r2SCAN meta-GGA predicts that SrHgO$_{2}$ (R-3m, no. 166) has a calculated min. direct gap of 3.30 eV.
r2SCANh predicts that AgMnFeO4 (P2/c) has a calculated min. direct gap of 2.28 eV, a theoretical density of 5.14 g/cm^3 and an energy above the lowest-energy combination of other phases of 47 meV per atom.
r2SCAN+rVV10 predicts that C$_{7}$H$_{6}$MnN$_{4}$O$_{2}$ (P2$_{1}$/c, no. 14) has a calculated min. direct gap of 2.33 eV.
HSE06 hybrid DFT gives lanthanum rhodium oxide (Imma, no. 74) a calculated min. direct gap of 2.08 eV and a calculated E$_{g}$ (with SOC) of 2.08 eV. Experiment gives LaRhO3 (Pnma) a band gap of 1.6 eV and a band gap of 1.35 eV.
HSE06 hybrid DFT gives GdAg$_{3}$Br$_{6}$ (C2, no. 5) a calculated min. direct gap of 3.47 eV.
r2SCAN meta-GGA gives BaCu2SnSeS3 (Ama2) a calculated min. direct gap of 1.09 eV. As measured, BaCu2SnSeS3 (P31) has a band gap of 1.8 eV.
r2SCANh predicts that Li$_{2}$MoO$_{3}$(TeO$_{3}$) (P2$_{1}$/c, no. 14) (structure relaxed at the r²SCAN level) has a calculated min. direct gap of 4.19 eV.
HSE06 hybrid DFT predicts that K$_{3}$Mg$_{2}$MnF$_{9}$ (P-3m1, no. 164) has a calculated min. direct gap of 5.85 eV.
r2SCAN+rVV10 predicts that C39H31NO4S (P1) has a calculated min. direct gap of 2.60 eV.
HSE06 hybrid DFT predicts that C$_{9}$H$_{10}$N$_{2}$S (P-1, no. 2) has a calculated min. direct gap of 3.54 eV and a calculated E$_{g}$ (with SOC) of 3.50 eV.
r2SCAN meta-GGA predicts that TlYIn$_{2}$O$_{6}$ (R3, no. 146) has a calculated min. direct gap of 1.91 eV and a calculated E$_{g}$ (with SOC) of 1.71 eV.
r2SCAN meta-GGA predicts that RbCuH$_{2}$ (Fddd, no. 70) has a calculated min. direct gap of 1.72 eV.
HSE06 hybrid DFT predicts that Eu3BiO7 (P-1) has a calculated min. direct gap of 2.58 eV.
HSE06 hybrid DFT gives TaOBr$_{2}$ (C2/m, no. 12) a calculated min. direct gap of 1.99 eV, a calculated E$_{g}$ (with SOC) of 1.76 eV and a calculated E$_{g}$^dir (with SOC) of 1.97 eV.
HSE06 hybrid DFT gives yttrium orthotantalate (I4$_{1}$/amd, no. 141) a calculated min. direct gap of 6.05 eV. In the lab, YTaO4 (C2/c) shows a band gap of 5.0 eV (transmittance).
HSE06 hybrid DFT predicts that Mg$_{2}$InAsN$_{4}$ (Pmn2$_{1}$, no. 31) has a calculated min. direct gap of 3.04 eV.